Crystal	Symmetry	Case	Theory	Remark	Result	experiment
RbO₃I	R3m, No. 160	-	r2SCAN meta-GGA	doubtful: two programs disagree under PBEsol	Poisson's ratio (Hill average) 0.240	-
InSb	-	at a pressure of 8 GPa	GGA-PBEsol	-	Poisson's ratio (Hill average) 0.384; longitudinal speed of sound in a polycrystal 4.019 km/s; transverse speed of sound in a polycrystal 1.742 km/s; elastic Debye temperature 188.0 K	InSb (F-43m) at ambient pressure: Poisson's ratio 0.298 (isotropic average of measured elastic constants), longitudinal speed of sound 3.59 km/s (293 K), transverse speed of sound 1.91 km/s (293 K), Debye temperature 205 K (from elastic constants, ultrasonic elastic constants at low temperature)
ScPd	Pm-3m	-	PET-OMAD-S (machine-learned potential)	-	Poisson's ratio (Hill average) 0.354; longitudinal speed of sound in a polycrystal 4.731 km/s; transverse speed of sound in a polycrystal 2.247 km/s; elastic Debye temperature 290.5 K	Debye temperature 310 K (CsCl type, calorimetric, extrapolated to 0 K)
rock-salt NaBr	Fm-3m	-	DFT-LDA	-	Poisson's ratio (Hill average) 0.275; longitudinal speed of sound in a polycrystal 3.608 km/s; transverse speed of sound in a polycrystal 2.009 km/s; elastic Debye temperature 230.5 K	Poisson's ratio 0.254 (rock salt, 300 K, Hill average of single-crystal elastic constants, ultrasonic pulse), longitudinal speed of sound 3.33 km/s (rock salt, 300 K, Hill average of single-crystal elastic constants, ultrasonic pulse), transverse speed of sound 1.912 km/s (NaCl structure, polycrystal, derived from elastic constants and density, VRH average), Debye temperature 225 K (rocksalt, calorimetric, low-temperature limit)
NaPb3	Pm-3m	-	GGA-PBEsol	-	Poisson's ratio (Hill average) 0.345; longitudinal speed of sound in a polycrystal 2.454 km/s; transverse speed of sound in a polycrystal 1.193 km/s; elastic Debye temperature 130.6 K	-
B1 NaF	-	at a pressure of 1.5 GPa	GGA-PBEsol	-	Poisson's ratio (Hill average) 0.248; longitudinal speed of sound in a polycrystal 5.942 km/s; transverse speed of sound in a polycrystal 3.439 km/s; elastic Debye temperature 495.7 K	NaF (Fm-3m) at ambient pressure: Poisson's ratio 0.24 (single crystal, 300 K, isotropic average of handbook single-crystal elastic constants), Debye temperature 472 K (from elastic constants); NaF (NaCl structure, Fm-3m) at ambient pressure: longitudinal speed of sound 5.663 km/s (polycrystal, derived from elastic constants and density, VRH average); NaF (cubic, Fm-3m) at ambient pressure: transverse speed of sound 3.33 km/s (single crystal, 298 K)
HfZn3	Fm-3m	-	GGA-PBEsol	-	Poisson's ratio (Hill average) 0.367; longitudinal speed of sound in a polycrystal 3.938 km/s; transverse speed of sound in a polycrystal 1.805 km/s; elastic Debye temperature 243.1 K	-
B3 BeTe	-	ε_[111] = -0.5%, uniaxial	GGA-PBEsol	-	Poisson's ratio (Hill average) 0.226; longitudinal speed of sound in a polycrystal 4.765 km/s; transverse speed of sound in a polycrystal 2.835 km/s; elastic Debye temperature 333.7 K	-
cubic BAs	-	-	DFT-LDA	-	Poisson's ratio (Hill average) 0.154; longitudinal speed of sound in a polycrystal 7.795 km/s; transverse speed of sound in a polycrystal 4.984 km/s; elastic Debye temperature 686.7 K	Poisson's ratio 0.22 (cubic), Debye temperature 800 K (zincblende)
rocksalt LiCl	-	-	GGA-PBEsol	-	Poisson's ratio (Hill average) 0.224; longitudinal speed of sound in a polycrystal 5.548 km/s; transverse speed of sound in a polycrystal 3.307 km/s; elastic Debye temperature 430.6 K	Poisson's ratio 0.245 (298 K), longitudinal speed of sound 5.26 km/s (298 K), transverse speed of sound 3.058 km/s (NaCl structure, polycrystal, derived from elastic constants and density, VRH average), Debye temperature 420 K
pyrite-type PtAs₂	-	-	GGA-PBEsol	-	Poisson's ratio (Hill average) 0.255; longitudinal speed of sound in a polycrystal 5.120 km/s; transverse speed of sound in a polycrystal 2.936 km/s; elastic Debye temperature 371.4 K	Debye temperature 325 K (approximate)
fcc Ca	Fm3̄m, No. 225	-	GGA-PBEsol	-	Poisson's ratio (Hill average) 0.300; longitudinal speed of sound in a polycrystal 4.208 km/s; transverse speed of sound in a polycrystal 2.250 km/s; elastic Debye temperature 217.7 K	Poisson's ratio 0.31 (fcc, polycrystal, derived from measured elastic moduli), longitudinal speed of sound 4.18 km/s (α (Cu type, fcc)), transverse speed of sound 2210 m/s (fcc (A1), 348 K), Debye temperature 234 K (fcc, 0 K, calorimetric)
antiperovskite InLa₃N	Pm3̄m, No. 221	-	r2SCAN meta-GGA	-	Poisson's ratio (Hill average) 0.232; longitudinal speed of sound in a polycrystal 4.410 km/s; transverse speed of sound in a polycrystal 2.604 km/s; elastic Debye temperature 285.8 K	-
Si	-	-	GGA-PBEsol	-	Poisson's ratio (Hill average) 0.231; Vickers hardness (empirical estimate) 9.301 GPa; longitudinal speed of sound in a polycrystal 8.700 km/s; transverse speed of sound in a polycrystal 5.149 km/s; elastic Debye temperature 624.8 K	Poisson's ratio 0.22 (polycrystal, polysilicon), microindentation hardness 11.27 GPa, longitudinal speed of sound 8.43 km/s (approximate, anisotropic), transverse speed of sound 5.34 km/s, Debye temperature 630 K
β-SiC	-	at a pressure of 5 GPa	GGA-PBEsol	-	Poisson's ratio (Hill average) 0.184; longitudinal speed of sound in a polycrystal 12.28 km/s; transverse speed of sound in a polycrystal 7.636 km/s; elastic Debye temperature 1159 K	SiC (3C, F-43m) at ambient pressure: Debye temperature 1200 K; SiC (cubic, F-43m) at ambient pressure: longitudinal speed of sound 11.2 km/s; SiC (phase not stated) at ambient pressure: transverse speed of sound 7485 m/s (ceramic); SiC (β, F-43m) at ambient pressure: Poisson's ratio 0.17
B1 RbF	-	-	GGA-PBEsol	-	Poisson's ratio (Hill average) 0.286; longitudinal speed of sound in a polycrystal 3.501 km/s; transverse speed of sound in a polycrystal 1.917 km/s; elastic Debye temperature 226.9 K	Poisson's ratio 0.276 (298.15 K), longitudinal speed of sound 3.42 km/s (rock salt, polycrystal), transverse speed of sound 1.82 km/s (rock salt, polycrystal), Debye temperature 222 K (rocksalt, from elastic constants, zero-temperature value from experimental elastic constants)